First-principles data

We ran DFT-r2SCAN on Zn$_7$V$_3$O$_{12}$(SO$_4$)(OH)$_3$ (P6$_3$mc) and found that its ΔH$_f$ is -1.87 eV per atom.
When Zr$_5$Sn$_3$ (P6$_3$/mcm) is calculated with DFT (LDA), the ΔH$_f$ is -0.64 eV per atom. Measurements on it find a formation enthalpy of -569.6 kJ/mol (direct synthesis calorimetry).
We ran DFT-r2SCAN on WC-type zirconium monosulfide and found that its ΔH$_f$ is -1.89 eV per atom.
We ran DFT-PBEsol on VPdIr2Pt2 (C2/m) (1 + 1 superlattice) and found that its ΔH$_f$ is -0.16 eV per atom.
When stibioclaudetite (SbAsO$_3$) is calculated with r²SCAN+D4, the ΔH$_f$ is -1.38 eV per atom.
We ran r²SCAN+U on Cu$_3$Co$_4$ZrO$_{12}$ (Im$\bar{3}$) and found that its ΔH$_f$ is -1.37 eV per atom.
When BaSr$_3$AsGe$_3$ (Pmm2) is calculated with DFT-PBEsol, the ΔH$_f$ is -0.71 eV per atom.
We ran r²SCAN+U on U$_2$Np$_3$O$_{10}$ (P$\bar{1}$) and found that its ΔH$_f$ is -3.75 eV per atom.
When Cs$_2$LiRhBr$_6$ (P$\bar{3}$m1) is calculated with r²SCAN+rVV10, the ΔH$_f$ is -1.45 eV per atom.
We ran DFT-r2SCAN on Sc$_2$TlP (R$\bar{3}$m) and found that its ΔH$_f$ is -1.03 eV per atom.
When Hf2Se3 (R-3) is calculated with DFT-r2SCAN, the ΔH$_f$ is -1.43 eV per atom.
When ordered YClI$_{0.5}$Br$_{1.5}$ (P1) is calculated with r²SCAN+D3(BJ), the ΔH$_f$ is -2.39 eV per atom.